Computed values

| crystal | symmetry | case | theory | remark | result | experimental value |
|---|---|---|---|---|---|---|
| AgMo | P4/nmm | - | PET-OMAD-S (machine-learned potential) | - | heat of formation 0.39 eV per atom | - |
| RuMg2Ge | F-43m | - | DFT (r2SCAN) | - | V/N 15.5 Å³/atom | - |
| CrVO4-type InPO4 | - | - | DFT (r2SCAN) | without LO-TO splitting | maximum zone-center phonon frequency (no LO-TO splitting) 1167 cm-1 | - |
| beta-Sn | I41/amd | -0.8% biaxial strain in the (001) plane | PET-OMAD-S (machine-learned potential) | - | V/N 26.5 Å³/atom | unstrained Sn (I41/amd): volume 27.06 Å³/atom (298 K, diffraction) |
| PbMg3O4 | I4mm | - | PBE+D3(BJ) | - | static dielectric constant ε_0 8.2 | - |
| Cd4TeS3 | P-43m | - | PET-OMAD-S (machine-learned potential) | - | Voigt–Reuss–Hill shear modulus 15.84 GPa; Hill Young's modulus E_H 43.23 GPa; highest Gamma-point phonon wavenumber of the calculated cell 264.5 cm-1; formation energy referenced to the F-43m phases of CdTe and CdS 28.92 meV atom⁻¹; ν_H 0.364; isotropic aggregate V_P 3.779 km s⁻¹ | - |
| YSbBr6 | R-3 | - | r²SCAN+rVV10 | - | calculated density 4.50 g/cm^3; decomposition energy ΔE_d (compound minus competing phases) 51 meV atom⁻¹; atomization energy per atom 3.35 eV per atom | - |
| SnHfSO3 | Cm | - | DFT (r2SCAN) | - | average electron effective mass 0.43 m_e | - |
| pyrophyllite (AlSi2O6H) | P-1 | - | hybrid DFT (HSE06) | - | calculated bandgap 7.61 eV | - |
| Sn4Ni4ZrHf3 | P-43m | - | PET-OMAD-S (machine-learned potential) | - | V/N 18.4 Å³/atom | - |
| As8O11 | P1 | - | hybrid DFT (HSE06) | - | V/N 19.3 Å³/atom | - |
| Be2Ir | I4/mmm | - | DFT (r2SCAN) | - | V/N 10.1 Å³/atom | - |
| InBi2S4Cl | C2/m | - | r²SCAN+rVV10 | - | net magnetization 0.00 μB/atom | - |
| Pt3Fe2 | R-3m | -1% biaxial strain in the (0001) plane | optB88-vdW | - | density of electronic states g(E) within roughly 0.2 eV on either side of the Fermi level 1.146 states/eV per atom; spin polarization near E_F -31.96 %; maximum spin magnetic moment on a single atom 2.784 μ_B | - |
| RuRhAgAl | F-43m | - | DFT (r2SCAN) | - | density of electronic states g(E) within roughly 0.2 eV on either side of the Fermi level 1.099 states/eV per atom; Fermi velocity averaged over the Fermi surface 3.103 10⁵ m/s | - |
| CsICl2 | R-3m | - | DFT (PBEsol) | - | V/N 34.3 Å³/atom | volume 35.27 Å³/atom (diffraction) |